r²SCAN+D3 gives KSb in P21/c a mean atomic volume of 37.3 Å³/atom. In the lab, it shows a volume of 37.39 Å³/atom (diffraction). DFT (r2SCAN) gives Au6Co8Sn13Zr13 in R3, #146 a mass density of 9.00 g/cm³, a formation energy with respect to competing phases of -84 meV atom⁻¹ and a crystal binding energy relative to isolated atoms of 4.95 eV atom⁻¹. Boltzmann equation in PET-MAD, on a structure that the potential relaxed and DFT didn't predicts that Ga2GeO6Sr in Cmcm, #63 (temperature: 300) has a mean phonon thermal conductivity κph at 300 K from the Peierls-Boltzmann equation with a learned interatomic potential of 10.01 W m⁻¹ K⁻¹, a highest principal lattice thermal conductivity at 300 K from the Peierls–Boltzmann equation with a machine-learned force field of 11.95 W m⁻¹ K⁻¹, a lattice thermal conductivity along the least conductive direction at 300 K (BTE, machine-learned potential) of 6.33 W m⁻¹ K⁻¹, a MLIP-based Boltzmann-transport lattice thermal conductivity anisotropy (highest/lowest direction) at 300 K of 1.89, a MLIP-BTE average κ_lat at 300 K with no isotope scattering of 10.12 W m⁻¹ K⁻¹ and a mean relative phonon linewidth at 300 K (BTE, machine-learning potential) of 1.8 %. DFT (r2SCAN) gives B4CoRhY2 in P21/m, #11 a net magnetization of 0.00 μB/atom. DFT (PBEsol) gives H3Li2NaPd in P4/mmm, #123 a mass density of 3.21 g/cm³ and a total density of states (TDOS) at EF of 0.06 per eV per atom. hybrid DFT (HSE06) gives AgCl6Cs2Lu in Fm-3m, #225 a theoretical lowest direct bandgap of 5.71 eV. DFT (LDA) gives Co4HfScSi4 in Cmmm, #65 an electronic DOS in a window of about ±0.4 eV centered on the Fermi energy of 0.528 states/eV per atom and an excess enthalpy over a mechanical mixture of I4/mmm ScCo2Si2 and I4/mmm HfCo2Si2 of -0.273 meV atom⁻¹. r²SCAN+rVV10 gives AsH3Ni2O6 in Cm, #8 a net magnetization of 0.00 μB/atom. DFT (r2SCAN) predicts that Al3TiY2 in R-3m, #166 has a highest magnetic moment on any atom of 0.69 μ_B, a μ_0M_s of 0.00 T, a magnitude of the spin polarization at the Fermi level of 0.0 % and a FM stabilisation energy against the most favourable competing order of -22 meV per magnetic atom. DFT (r2SCAN) gives H2MnRh in P4/mmm, #123 a mass density of 7.52 g/cm³, a formation energy with respect to competing phases of -11 meV atom⁻¹, a crystal binding energy relative to isolated atoms of 3.56 eV atom⁻¹ and a total density of states (TDOS) at EF of 0.19 per eV per atom. DFT (PBEsol) predicts that hcp Y in P63/mmc, #194 (pressure: 3 GPa) has a mean atomic volume of 29.4 Å³/atom. In the lab, Y (P63/mmc) at ambient pressure shows a volume of 33.79 Å³/atom (diffraction). PBE+D3 gives antifluorite Na2O (pressure: 15 GPa) a conduction-band effective mass of 0.39 m₀.